DFT results

formula, symmetry, case, functional, remark, result, observed
MgCdSn2P2As2, P1, +3% uniaxial strain along [100], PBEsol, -, lowest optical phonon at the zone centre (negative if imaginary) 55.34 cm⁻¹, -
lithium scandate, I41/amd, "scandium self-interstitial (Sc(i)), in the growth that favours it most", r²SCAN with HSE06 band edges, further charges may be stable, formation energy with Fermi level in mid gap -2.91 eV, -
inverse Heusler Mn2NiGa, F-43m, -, r²SCAN+rVV10, -, density of states within about 0.2 eV of the Fermi level 0.943 states/eV per atom; mean Fermi velocity 2.324 10⁵ m/s; spin polarisation near the Fermi level -68.71 %; largest spin moment on one atom 4.023 μB, -
Sr2CdRhO6, P21/c, -, r2SCAN, -, electron mass (at 10° from a) 3.0 m_e; electron mass (at 10° from the normal to the ab plane) 7.5 m_e, -
(201)-oriented Bi3Se2S2 surface, C2/m, -, r²SCAN+rVV10, perhaps lowered by a distortion, surface energy 0.3 J/m², -
Zn3V2O8, Cmce, -, r2SCAN, -, electron mass (along c) 2.6 m_e; electron mass (along a) 2.8 m_e, -
K3SmGa3B12S12I, P6322, -, PBE+D3, -, lattice constant a 12.794 Å; lattice constant c 9.262 Å, "a = 12.921, c = 9.318 Å (293 K, diffraction)"
cubic Sr2ZnMoO6, -, -, r2SCAN, -, bulk over shear modulus 2.09; longitudinal sound speed 6.56 km/s; transverse sound speed 3.55 km/s; mean sound speed 3.96 km/s; Debye temperature 509 K; minimum lattice thermal conductivity 1.4 W/(m K), -
rhombohedral InSe (0001) grown on SiO2 (001) (I-42d), -, -, r²SCAN+rVV10 with HSE06 band edges, -, valence offset (film less substrate) 3.49 eV; conduction offset (film less substrate) -3.21 eV, -
ZrPt6Zn5, Cmmm, -, r2SCAN, -, density of states within about 0.4 eV of the Fermi level 0.240 states/eV per atom, -
NpNiSi3, I4mm, -, r2SCAN, -, absorption of a small sphere in water (400 to 700 nm) 11 μm²/μm³; absorption of a small sphere in water (700 to 1350 nm) 4.5 μm²/μm³, -
Bi4Ta2O11, P-1, -, HSE06, -, electronic permittivity 5.31; refractive index 2.30; birefringence 0.083; reflectance below the gap 0.156; electronic polarisability 34.8 Å³ per formula unit, -
amorphous niobium barium silicon oxide (Nb0.53Ba0.27Si0.2O1.995), -, -, r²SCAN+rVV10, a learned potential made the glass, density 4.417 g/cm³; Young's modulus 57.759 GPa; mean coordination of the cations 5.912; mean bond length 2.237 Å; formation energy -3.044 eV/atom, -
samarium stannate, Fd-3m, -, r2SCAN, 4f levels left out, energy above hull 0.0 meV/atom; density 7.41 g/cm³; formation energy with spin-orbit coupling -2.816 eV/atom, formation enthalpy -3059 kJ/mol (drop solution calorimetry with the oxides' enthalpies)
K2CuTaSe4, Fddd, -, r²SCAN+rVV10, -, calculated least direct gap 2.28 eV; calculated band gap with spin-orbit coupling 2.19 eV, -
SrSnS3, Cmcm, at 300 K, r2SCAN, -, median free path (heat carriers) 28 nm; median speed (heat carriers) 2.6 km/s; median lifetime (heat carriers) 10 ps, -
Y3Au3Bi4, I-43d, bismuth self-interstitial (Bi(i)), r²SCAN+rVV10 with HSE06 band edges, further charges may be stable, emission width at 300 K (hole capture at charge +2) 0.16 eV, -
SrPtTe, I41md, -, r2SCAN, -, formation energy -1.2 eV per atom, -
Fr2TlCrF6, Fm-3m, -, HSE06, -, calculated band gap 5.5 eV, -
Cd4ScAlO7, P63/mmc, -, r2SCAN, -, density 5.814 g/cm³; mean distance to the nearest neighbour 2.081 Å; lattice constant a 3.408 Å; lattice constant c 35.98 Å; mean distance from the Cd site to its 4 nearest neighbours 2.170 Å, -
Hg2ZnSe3, Cc, -, r²SCAN+rVV10, -, field gradient Vzz (Zn) -0.52 ×10²¹ V/m²; field gradient's asymmetry (Zn) 0.15; quadrupole coupling size (Zn) 1.54 MHz; highest NQR line (Zn) 0.460 MHz, -
InGa2Te3, C2/m, "iodine on the tellurium site (I(Te)), site 4i at 0.47 0 0.68", r²SCAN+rVV10 with HSE06 band edges, -, transition level above valence band (+1/-1) 1.08 eV; transition level below conduction band (+1/-1) 0.54 eV, -
(010)-oriented Y3Mg2RhIr2In surface, Amm2, half a layer of Mg termination above YRhIn, r2SCAN, -, work function 3.5 eV, -
InGaSn6, P4/mmm, -, r2SCAN, -, nearest neighbours (Ga–Sn) 3.21 Å; nearest neighbours (Sn–Sn) 3.21 Å; nearest neighbours (In–Sn) 3.30 Å, -
VRhAs, Pnma, -, HSE06, -, calculated band gap 0.2 eV, -
HoIr3B2, P6/mmm, -, r2SCAN, -, formation energy -0.8 eV per atom, -
half-Heusler ZrCoSb, F-43m, -, PBE, -, longitudinal speed of sound 5.49 km/s; transverse speed of sound 3.14 km/s; Debye temperature 389 K, "longitudinal speed of sound 5.488 km/s (half-Heusler, ceramic), transverse speed of sound 3.123 km/s (polycrystal, 96% dense, ultrasonic pulse-echo), Debye temperature 376 K (polycrystal, 96% dense, from elastic constants, from pulse-echo sound velocities)"
AgGa3Al, P63mc, -, r2SCAN, -, mean Bader charge (Ag) -0.13 e; mean Bader charge (Ga) -0.13 e; mean Bader charge (Al) 0.53 e, -
Rb2HgFeBr6, C2/m, -, r²SCAN+U+rVV10, -, volume 31 Å³ per atom, -
ZnMnRuO6, P42nm, -, r²SCAN+U, -, bulk modulus 205 GPa, -
Ni3GeS, Pmc21, -, PBEsol, -, density 7.05 g/cm³; energy above competing phases 44 meV/atom; states at Fermi level 0.50 per eV per atom, -
Sc6Ag5, Immm, -, r2SCAN, -, unscreened plasma energy of free electrons 2.99 eV; least unscreened plasma energy over polarisations 2.17 eV; lowest plasmon 11.32 eV; plasmonic quality −ε1/ε2 at 633 nm 0.35; sunlight absorbed by an opaque piece 42 %; daylight through a 10 nm film 47 %, -